Simulation summary

When Cu2HO5V (space group P2_12_12_1) is calculated with r²SCAN+U, the volume is 10.8 Å³ per atom. Measurements on it find a volume of 10.77 Å³/atom (293 K, diffraction).
When NaSi (space group C2/c) is calculated with HSE06+SOC, the undoped conductivity over relaxation time (900 K) is 0.00060 ×10¹⁸ per Ω m s.
We ran r²SCAN with HSE06 band edges on the interface between AuV and amorphous zirconia (remark: a learned potential made the glass; doubtful) and found that its hole barrier is 3.70 eV.
We ran r²SCAN+rVV10 on WSi2N4 on BiI3 and found that its binding energy is 13.64 meV/Å², its spacing is 3.539 Å and its interface dipole is -0.07 eV.
We ran r²SCAN on the (331) surface of thiospinel Co2S4Zn (NM calculation) and found that its surface energy is 1.19 J/m².
We ran r²SCAN on Mo7Si (space group Pm-3) and found that its density is 9.50 g/cm³, its energy above competing phases is 116 meV/atom, its cohesive energy is 5.56 eV/atom and its states at Fermi level is 0.76 per eV per atom.
We ran r²SCAN+rVV10 on glassy La0.61Al0.29Ba0.1O1.45 (remark: a learned potential made the glass) and found that its density is 5.44 g/cm³.
When glassy Zr0.52Y0.48O1.76 is calculated with r²SCAN+rVV10 (remark: a learned potential made the glass), the density is 5.263 g/cm³, the Young's modulus is 132.853 GPa, the mean coordination of the cations is 6.368, the mean bond length is 2.214 Å and the formation energy is -3.757 eV/atom.
When CrPSe2S2 (space group C2/m) is calculated with r²SCAN+rVV10 shifted to the HSE06 gap, the calculated onset above band gap is 0.52 eV, the onset of direct absorption at 10 per μm is 2.62 eV, the direct absorption at 589 nm is 0.18 per μm and the efficiency of an ideal solar cell 0.5 μm thick by direct absorption is 13.2 %.
We ran r²SCAN on LaScPt2Si2 (space group P-3m1) and found that its resistivity times mean free path along worst axis is 19.6 ×10⁻¹⁶ Ω m².
When Mg3Mo2O9 (space group P2_1/m) is calculated with HSE06, the calculated band gap is 5.40 eV.
We ran HSE06+SOC on p-type carriers in IO3Tl (space group R3m) and found that its highest power factor over relaxation time (300 K) is 8.5 ×10¹⁰ W/(m K² s), its highest power factor over relaxation time (600 K) is 31 ×10¹⁰ W/(m K² s) and its highest power factor over relaxation time (900 K) is 49 ×10¹⁰ W/(m K² s).
We ran HSE06 on H_{i} in zircon-type AsO4Y (space group I4_1/amd) and found that its transition level above valence band (+1/-1) is 4.18 eV and its transition level below conduction band (+1/-1) is 1.93 eV.
When a film of I-42m Cu2HgGeS4(110) on Pnma dicalcium germanide (011) is calculated with r²SCAN+rVV10, the work of separation is 2.02 J/m², the shortest distance across is 2.34 Å and the interface dipole is 2.85 eV.
When the (100) surface of Ba2CoO4 (space group Pnma) (ending in O (out of BaO) over Ba (out of BaO) and Ba) is calculated with r²SCAN+U, the moment within spheres of topmost atoms (O) is 0.15 μB and the moment within spheres of topmost atoms (Co) is 2.11 μB.
When CaMgO2 (space group P4/nmm) is calculated with PBEsol+D3(BJ), the formation energy is -2.86 eV per atom.
When CaF9Rb3V2 (space group P-3m1) is calculated with HSE06, the calculated band gap is 3.78 eV.
We ran HSE06+SOC on CuCd2GaS4 (space group Cm) and found that its undoped Seebeck coefficient (best conducting, 600 K) is -354 μV/K, its undoped Seebeck coefficient (best conducting, 900 K) is -262 μV/K, its undoped Seebeck coefficient (second, 600 K) is -862 μV/K, its undoped Seebeck coefficient (second, 900 K) is -596 μV/K, its undoped Seebeck coefficient (third, 600 K) is -933 μV/K and its undoped Seebeck coefficient (third, 900 K) is -594 μV/K.
When Al4C6Ti3 (space group R-3m) is calculated with r²SCAN, the permittivity at 633 nm (ε1) is 4.3 and the permittivity at 633 nm (ε2) is 7.2.
We ran r²SCAN on Sc2HfPd5 (space group Pbam) and found that its reflectance (450 nm) is 41 %, its reflectance (550 nm) is 51 %, its reflectance (633 nm) is 48 % and its reflectance (650 nm) is 49 %.
When the Nb2CS2/platinum disulfide monolayer contact is calculated with r²SCAN+rVV10 with HSE06 band edges (remark: this method failed a lab check: a barrier's change between two contacts, against spectra), the electron barrier is 1.48 eV and the hole barrier is 1.17 eV.
We ran r²SCAN on AuGe3La3 (space group Imm2) and found that its plasma frequency is 1.84 eV, its rms Fermi velocity is 3.03 ×10⁵ m/s, its resistivity times mean free path is 48.3 ×10⁻¹⁶ Ω m², its lowest plasma frequency is 0.48 eV, its highest plasma frequency is 2.80 eV and its resistivity times mean free path along best axis is 22.6 ×10⁻¹⁶ Ω m².
We ran HSE06 on the (110) surface of PbYb (space group P4/mmm) (film thickness 12.5 Å) (remark: doubtful) and found that its density of states within about 0.2 eV of the Fermi level is 0.413 states/eV per atom.
We ran r²SCAN+U on tetragonal MnO4V2 (space group I4_1/a) and found that its mean Bader basin volume (Mn) is 11.9 Å³, its mean Bader basin volume (V) is 8.0 Å³ and its mean Bader basin volume (O) is 12.5 Å³.
When n-type carriers in BaCu2O4 (space group I4_1/a) is calculated with HSE06+SOC (remark: The electrons are so heavy that they may hop rather than move in bands, which the calculation assumes), the Seebeck coefficient at 600 K (doping 1e+18 per cm³) is -861 μV/K, the Seebeck coefficient at 600 K (doping 1e+19 per cm³) is -663 μV/K, the Seebeck coefficient at 600 K (doping 1e+20 per cm³) is -464 μV/K and the Seebeck coefficient at 600 K (doping 1e+21 per cm³) is -264 μV/K.
When Nb5Ge3B (space group P63/mcm) is calculated with r²SCAN (remark: metallic, and in good metals electrons carry most of the heat), the electronic thermal conductivity by Wiedemann Franz at 300 K is 16 W/(m K), the bulk over shear modulus is 1.66, the longitudinal sound speed is 6.56 km/s, the transverse sound speed is 3.79 km/s, the mean sound speed is 4.21 km/s, the Debye temperature is 504 K and the minimum lattice thermal conductivity is 1.3 W/(m K).
We ran r²SCAN on AuPd3Sr2Zn4 (space group P-4m2) and found that its width of hyperbolic range is 0.00 eV and its mean interband ε2 from 800 to 2500 nm is 44.
When p-type carriers in LaO9Ta3 (space group C2/m) is calculated with r²SCAN+SOC, the highest power factor over relaxation time (300 K) is 16 ×10¹⁰ W/(m K² s), the highest power factor over relaxation time (600 K) is 22 ×10¹⁰ W/(m K² s) and the highest power factor over relaxation time (900 K) is 28 ×10¹⁰ W/(m K² s).
We ran r²SCAN on CdCs3H5 (space group I4/mcm) and found that its static dielectric constant is 8.4.
When H_{i} in BeSe2Zn (space group I-42d) is calculated with r²SCAN with HSE06 band edges, the transition level above valence band (+1/-1) is 1.63 eV and the transition level below conduction band (+1/-1) is 1.98 eV.
We ran r²SCAN+rVV10 on glassy Se0.85Te0.1Ge0.05 (remark: a learned potential made the glass) and found that its density is 4.40 g/cm³.
We ran r²SCAN on SrPdZnSi2 (space group I-4m2) and found that its resistivity times mean free path along worst axis is 16.1 ×10⁻¹⁶ Ω m².